Computed values

## Th2U2N7 in Fd-3m
r2SCAN meta-GGA results
volume: 15 Å³/atom

## SrCa$_6$ in R$\bar{3}$
HSE06 hybrid DFT results
volume: 46 Å³/atom

## NbCo$_3$P$_2$ in P2$_1$/m
r²SCAN+rVV10 results
volume: 12 Å³/atom

## PdCuMg2 in P4/mmm
DFT (PBEsol) results
volume: 15 Å³/atom

## PbO in P4/nmm
r2SCAN meta-GGA results
volume: 21 Å³/atom
observed: volume 19.64 Å³/atom (2 K, diffraction)

## MgMnSnCl$_6$ in P$\bar{3}$1c
r²SCAN+U+rVV10 results
volume: 25 Å³/atom

## Ni3RhIr in P-1
r2SCAN meta-GGA results
volume: 12 Å³/atom

## Co15P49 in R-3
r2SCAN meta-GGA results
volume: 14 Å³/atom

## Sr3Ge2B6O16 in P-1
r2SCAN meta-GGA results
volume: 11 Å³/atom
observed: volume 10.87 Å³/atom (293 K, diffraction)

## In$_2$GaAlP$_4$ in P3m1
PET-OMAD-S (machine-learned potential) results
volume: 23 Å³/atom

## VMn6Al5 in Immm
r2SCAN meta-GGA results
volume: 14 Å³/atom

## NbNiRu in Amm2
r2SCAN meta-GGA results
volume: 14 Å³/atom

## Mg$_2$STe in R3m
DFT-LDA results
volume: 27 Å³/atom

## SrAg$_2$In in F$\bar{4}$3m
DFT-LDA results
volume: 22 Å³/atom

## Sc$_5$Sb$_4$O in Immm
MACE-MPA-0 (machine-learned potential) results
volume: 22 Å³/atom

## KHgNbBr$_6$ in P$\bar{3}$1c
r²SCAN+rVV10 results
volume: 36 Å³/atom

## Rb$_4$K$_4$Se$_3$S in Pm
r²SCAN+D3(BJ)-ATM results
volume: 34 Å³/atom

## Sr$_2$AsCl in R$\bar{3}$m
r2SCAN meta-GGA results
volume: 31 Å³/atom

## Ca$_2$Pd$_5$Zn$_2$Ga in P4/mbm
r2SCAN meta-GGA results
volume: 17 Å³/atom

## TaVGe$_4$ in C2/m
r2SCAN meta-GGA results
volume: 15 Å³/atom

## Ti4WRu3 in I4/mmm
DFT (PBEsol) results
volume: 14 Å³/atom

## H$_4$FeNBr$_3$ in P6$_3$
PET-OMat-S (machine-learned potential) results
volume: 17 Å³/atom

## C$_6$H$_6$CuN$_8$O$_4$ in P2$_1$/c
r²SCAN+rVV10 results
volume: 10 Å³/atom
observed: volume 10.44 Å³/atom (293 K, diffraction)

## Rb$_2$CaCeO$_4$ in P2/m
r2SCAN meta-GGA results
volume: 18 Å³/atom

## HfNbAs$_2$Te$_2$ in Imm2
r2SCAN meta-GGA results
volume: 22 Å³/atom

## Ca$_2$La$_2$Pd$_3$ in R$\bar{3}$m
r2SCAN meta-GGA results
volume: 26 Å³/atom

## β-NaFeO2-type MgSiN$_2$
DFT-LDA results
volume: 10 Å³/atom

## MgSiO3 in P21/c
MACE-MPA-0 (machine-learned potential) results
volume: 11 Å³/atom
observed: MgSiO3 (Pbca): volume 10.42 Å³/atom (diffraction)

## A15 Nb$_3$Al, under uniaxial strain of -0.5% in the [001] direction
r²SCAN+SOC results
volume: 17 Å³/atom

## ZnHf$_2$N$_2$S$_2$ in R$\bar{3}$m
rev-vdW-DF2 results
volume: 15 Å³/atom

## AuSn$_2$P in R$\bar{3}$m
r2SCAN meta-GGA results
volume: 22 Å³/atom

## In$_4$PSb$_3$ in P3m1
DFT-LDA results
volume: 31 Å³/atom